First-principles data

- MgSc3B8 in P6/mmm, no. 191: PET-OMAD-S (machine-learned potential) average linear thermal expansion coefficient at 300 K 6.899 10⁻⁶/K, Grüneisen parameter at 300 K 1.238, Cp at 300 K 196.7 J/(mol K), S_298.15 137.4 J/(mol K)
- CsCaH3 in Pm-3m, no. 221: PBEsol lowest zone-centre optic mode frequency (negative when imaginary) 113.8 cm^-1, average linear thermal expansion coefficient at 300 K 16.91 10⁻⁶/K, Grüneisen parameter at 300 K 0.868, Cp at 300 K 84.20 J/(mol K), S_298.15 107.75 J/(mol K)
- NaYSe2 in R-3m, no. 166: LDA lowest zone-centre optic mode frequency (negative when imaginary) 129.2 cm^-1, average linear thermal expansion coefficient at 300 K 17.29 10⁻⁶/K, linear thermal expansion coefficient perpendicular to the c axis at 300 K 12.98 10⁻⁶/K, linear thermal expansivity along c at 300 K 25.92 10⁻⁶/K, Grüneisen parameter at 300 K 1.397, Cp at 300 K 97.80 J/(mol K)
- BaSi in Cmcm, no. 63: PBEsol, quasi-harmonic to first order, at constant pressure, with the electrons' part, if any constant-pressure heat capacity at 300 K calculated with PBEsol 48.4 J/(mol K)
- ZnSe: PET-OMAD-S (machine-learned potential) average linear thermal expansion coefficient at 300 K 6.982 10⁻⁶/K, Grüneisen parameter at 300 K 0.746, Cp at 300 K 47.54 J/(mol K), S_298.15 72.66 J/(mol K); vs observed: linear thermal expansion coefficient = 7.8 10⁻⁶/K (300 K, handbook value), Grüneisen parameter = 0 (zincblende, low-temperature limit, from thermal expansion), heat capacity = 49 J/(mol K) (sphalerite), standard entropy = 71.1 J/(mol K) (cubic, 298 K)
- ordered Zn0.5Cd0.5S in P-4m2, no. 115: PBEsol average linear thermal expansion coefficient at 300 K 5.401 10⁻⁶/K, Grüneisen parameter at 300 K 0.653, Cp at 300 K 45.82 J/(mol K), S_298.15 65.68 J/(mol K)
- BeB2O4 in Cc: r2SCAN, harmonic, at constant volume r²SCAN-calculated harmonic lattice heat capacity Cv at 298 K 79.1 J/(mol K)
- PdAuSn in I4/mmm, no. 139: PET-OMAD-S (machine-learned potential) lowest zone-centre optic mode frequency (negative when imaginary) 53.79 cm^-1, average linear thermal expansion coefficient at 300 K 16.54 10⁻⁶/K, Grüneisen parameter at 300 K 2.627, Cp at 300 K 75.99 J/(mol K), S_298.15 135.69 J/(mol K)